orthorhombic perovskite caesium calcium iodide
functional: r2SCAN+rVV10
EFG Vzz (Cs): 2.40 ×10²¹ V/m²
EFG asymmetry parameter η at the Cs site: 0.32
magnitude of e²qQ/h at the Cs site: 0.199 MHz
highest Cs NQR frequency: 0.042 MHz
EFG Vzz (Ca): -0.22 ×10²¹ V/m²
EFG asymmetry parameter η at the Ca site: 0.71

cubic Sc₈Fe₃Ru₄ [Pm3̄m, No. 221], u: 6.5, double counting: fixed, bands: r2scan, kelvin: 600
functional: r2SCAN+DMFT at 600 K with U = 6.5 eV and a fixed double counting
magnetic-ion character at the poorer band edge in DMFT, set to 0 if gapless or if a wide band determines the gap: 0.00 %

cubic dimagnesium silicide [Fm3̄m, No. 225]
functional: MS2
longitudinal acoustic velocity (vL): 7.96 km/s
shear wave velocity: 5.02 km/s
θ_Debye: 597 K
lab value: Debye temperature = 578 K (from elastic constants, from measured elastic constants)

Sc3HgS [Pnma], (111) surface
functional: r2SCAN+rVV10
surface energy σ: 1.42 J m⁻²

YMg11Ni [C2/m], (021) surface, no spin
functional: r2SCAN meta-GGA
surface energy σ: 0.83 J m⁻²

tetragonal InCrSbO₆ [P4₂nm, No. 102]
functional: r2SCAN+U
mean local plus induced spin moment per Cr atom: 2 μ_B

monoclinic barium calcium tungsten oxide [C2/m, No. 12], +2% uniaxial strain along [001], other dimensions held
functional: HSE06 hybrid DFT
calculated VBM–CBM gap: 4.31 eV
lab value: unstrained Ba2CaWO6 (I4/m): band gap = 3.6 eV (powder, diffuse reflectance)

orthorhombic Mg₆InGa₆ [Immm, No. 71]
functional: r2SCAN meta-GGA
unscreened Drude ħω_p: 7.35 eV
minimum unscreened plasma energy over polarizations: 5.78 eV
first (lowest) plasmon energy: 12.70 eV
Q_LSP (−ε′/ε″) at 633 nm: 2.1
solar-weighted absorptance of an optically thick sample: 14 %
visible transmittance T_vis at a film thickness of 10 nm: 17 %

triclinic C₃₀H₂₄CdN₄O₈ [P1̄, No. 2]
functional: r2SCAN+rVV10
average net Bader charge per N atom: -1.34 e
average net Bader charge per H atom: 0.21 e
average net Bader charge per Cd atom: 1.35 e
average net Bader charge per C atom: 0.30 e
average net Bader charge per O atom: -1.26 e

P6₃/mmc BN(0001) on top of P6₃/mmc MoTe₂(0001), coincidence cell 2
functional: r2SCAN+rVV10 with HSE06 band edges
VBO (BN relative to MoTe₂): -2.26 eV
CBO (BN relative to MoTe₂): 2.04 eV

cubic Pd₂CuAs [Fm3̄m, No. 225]
functional: r2SCAN meta-GGA
reflectivity at 450 nm: 52 %
reflectivity at 550 nm: 59 %
reflectivity at 633 nm: 39 %
reflectivity at 650 nm: 37 %

rhombohedral Ag₂ZrTeO₆ [R3̄, No. 148], at 300 K
functional: r2SCAN meta-GGA
percentage ratio of third-order to harmonic forces under classical thermal sampling: 15
4ph percentage of the scattering rate of heat-carrying modes: 18
Wigner coherence term as a percentage of total κL: 10

Zn2Mn3O8 [P63mc]
functional: r2SCAN+U
E_above_hull: 14 meV per atom
density ρ: 5.31 g/cm3
lab value: Zn2Mn3O8 (ordered spinel): density = 5.06 g/cm³ (X-ray density)

3R-molybdenum sulfoselenide [R3m, No. 160]
functional: r2SCAN+rVV10 and r2SCAN
effective longitudinal optical phonon frequency: 34 meV

trigonal Ba₂Mg₁₂In₇ [P3̄, No. 147]
functional: r2SCAN meta-GGA
average net Bader charge per Ba atom: 1.19 e
average net Bader charge per Mg atom: 1.34 e
average net Bader charge per In atom: -2.64 e

Mn2Pd5Au5 [C2/m]
functional: r2SCAN meta-GGA
single-crystal elastic constant C11: 203 GPa
single-crystal elastic constant C12: 138 GPa
single-crystal elastic constant C13: 135 GPa
single-crystal elastic constant C22: 197 GPa
single-crystal elastic constant C23: 140 GPa
single-crystal elastic constant C33: 201 GPa

trigonal Yb₃P₂S₈ [P3̄m1, No. 164]
functional: r2SCAN+rVV10
L* value: 46
CIE a*: 1
b* coordinate in CIELAB colour space: 0.00
CIELAB chroma: 1

hexagonal CaRu₆P₄ [P6̄m2, No. 187]
functional: r2SCAN meta-GGA
Ca 3d projected DOS at the Fermi level (states/eV per Ca atom): 0.16
Ru 4d projected DOS at the Fermi level (states/eV per Ru atom): 0.55
P 3p projected DOS at the Fermi level (states/eV per P atom): 0.11

Fe5Ir7 [Cmmm]
functional: time-dependent r2SCAN
position of the main maximum of −Im(1/ε) in TD-DFT: 30.8 eV

hexagonal Sc₂InSe [P6₃/mmc, No. 194], (112̄0) surface plane, 9.1 Å film
functional: HSE06 hybrid DFT
calculated VBM–CBM gap: 0.00 eV

tetragonal La₅AgTe₈ [I4̄, No. 82]
functional: r2SCAN shifted to the HSE06 gap + SOC
calculated blueshift of the absorption onset from the bandgap: 0.29 eV
photon energy hν at the 10 per micron onset of direct absorption: 2.04 eV
linear absorption coefficient (direct transitions, 589 nm): 13 per μm
limiting efficiency of a 0.5-micrometre-thick solar cell based on the direct absorption spectrum: 26.4 %

Mg2Ag3Sn [P2/m]
functional: r2SCAN meta-GGA
4d orbital population per Ag atom (occupied states): 9.9
band center ε_4d − EF of occupied Ag states: -5.54 eV
5s orbital population per Sn atom (occupied states): 1.7
band center ε_5s − EF of occupied Sn states: -7.41 eV
5p orbital population per Sn atom (occupied states): 3.4
band center ε_5p − EF of occupied Sn states: -3.30 eV

orthorhombic Ti₅NbRh₆ [Immm, No. 71]
functional: r2SCAN meta-GGA
Ti 3d projected DOS at the Fermi level (states/eV per Ti atom): 0.60
Nb 4d projected DOS at the Fermi level (states/eV per Nb atom): 0.69
Rh 4d projected DOS at the Fermi level (states/eV per Rh atom): 0.23

Nb₂O₅(100) with a Fe(110) overlayer
functional: r2SCAN+rVV10
remark: this method failed a lab check: a work of adhesion's change between two substrates
ideal work of separation (W_sep): 1.93 J m⁻²
effective work of adhesion min(W_sep, 2γ_metal): 1.93 J m⁻²
angle of contact: 109 deg

HP-rubidium triborate
functional: r2SCAN + SOC
VB spin splitting: 0.00 meV
valence-band spin-splitting strength αv: 0.00 eV Å
spin splitting of the conduction band: 0.00 meV
spin-splitting strength α in the conduction band: 0.00 eV Å

Mg3IrZn8 [R3m]
functional: r2SCAN meta-GGA
single-crystal elastic constant C11: 179 GPa
single-crystal elastic constant C12: 65.4 GPa
single-crystal elastic constant C13: 55.8 GPa
single-crystal elastic constant C33: 179 GPa
single-crystal elastic constant C44: 63.4 GPa
single-crystal elastic constant C14: -6.8 GPa

hexagonal Na₂AgCuTe₂ [P6̄m2, No. 187]
functional: SevenNet-0 (machine-learned potential)
Voigt–Reuss–Hill shear modulus: 10.10 GPa
polycrystalline Young's modulus (Hill): 27.51 GPa
second-order elastic constant C11: 88.72 GPa
second-order elastic constant C12: 64.74 GPa
second-order elastic constant C13: 13.16 GPa
second-order elastic constant C33: 25.55 GPa

orthorhombic Cs₂WO₂Cl₂F₂ [Imm2, No. 44]
functional: r2SCAN meta-GGA
bulk modulus B0: 15 GPa

orthorhombic LaIr [Cmcm, No. 63]
functional: r2SCAN meta-GGA
ε2 at 3 eV excluding the intraband (Drude) term: 18
ε2 at 5 eV excluding the intraband (Drude) term: 8.1

orthorhombic Ag₂NiGaF₇ [Imma, No. 74], (011) surface plane, top layer F (out of 3 F), then F, 2 F, AgNi₂Ga, 2 F, F, 3 F and F, from the bulk band edges
functional: HSE06 hybrid DFT
surface ionization potential (IP): 8.66 eV

tetragonal FrNa₂SbS₄ [I4̄2m, No. 121], silicon at the antimony position, 1 in 4
functional: HSE12
calculated largest Eg near the Fermi energy: 2.551 eV
net spin magnetization integrated over the cell: 1 μ_B
maximum atom-resolved spin moment: 0.157 μ_B

tetragonal V₂Ni₉Ga [P4/mmm, No. 123]
functional: r2SCAN meta-GGA
magnetisation μ0M: 0.079 T
spin polarisation at the Fermi level: 80 %